Computed values

HISS predicts that Ag2ZnSiS4 [I-4] has a cell volume per atom of 20.8 Å3/atom. PBEsol gives rhombohedral Pb₃Si₁₃ [#160] a cell volume per atom of 23.1 Å3/atom. In the lab, MnO2 (P42/mnm) shows a volume of 9.24 Å³/atom (diffraction). PBEsol predicts that beta-manganese(IV) oxide [#136] has a cell volume per atom of 9.0 Å3/atom. r²SCAN+U gives monoclinic Li₂ZnTiO₄ [#12] (ISPIN = 1) a cell volume per atom of 9.2 Å3/atom. r2SCAN predicts that hexagonal Ta₄GaC₃ [#194] (ISPIN = 1) has a cell volume per atom of 12.7 Å3/atom. r²SCAN+rVV10 predicts that CsYZnTe2Se [Cmcm] has a cell volume per atom of 32.9 Å3/atom. PET-OMat-S (machine-learned potential) predicts that tetragonal MnPt₃Ni₄ [#123] (remark: not the ground state) has a cell volume per atom of 13.0 Å3/atom. Experiment gives Ta2Te3 (C2/m) a volume of 25.83 Å³/atom (diffraction). rev-vdW-DF2 gives monoclinic Ta₂Te₃ [#12] a cell volume per atom of 26.2 Å3/atom.